Calculated properties

compound & space group & theory & remark & formation energy from the elements [eV atom⁻¹] & experimental value \\
\hline
Pt$_2$ScO$_6$ & P$\bar{3}$1m & r²SCAN & - & -1.43 & - \\
Pd$_2$InSb & P2$_1$/c & r²SCAN & - & -0.51 & - \\
magnesium telluride (MgTe) & F$\bar{4}$3m & HSEsol & - & -1.01 & MgTe (P63mc): formation enthalpy -208 kJ/mol (powder, tabulated experimental enthalpy) \\
LiHgAl$_3$Si$_3$O$_{12}$ & P6$_3$ & r²SCAN & - & -2.77 & - \\
Ra3P4 & Fdd2 & r2SCAN+rVV10 & - & -1.04 & - \\
pyrite-type lead(IV) oxide & - & r²SCAN & - & -0.93 & PbO2 (tetragonal, P42/mnm): formation enthalpy -276.6 kJ/mol (293 K) \\
OsSe$_2$Cl$_{12}$ & Fdd2 & r2SCAN+rVV10 & - & -0.58 & - \\
Ag16Zn8HfSi7O32 & P1 & r2SCANh & - & -1.64 & - \\
La$_3$TaO$_7$ & Pnma & r²SCAN & - & -3.65 & - \\
CaAu$_3$Si & P4/nmm & r²SCAN & - & -0.55 & - \\
MoSn$_3$As$_6$ & P2$_1$ & r2SCAN+rVV10 & - & -0.08 & - \\
FeCo2B4 & Immm & HSE06 & doubtful & -0.06 & - \\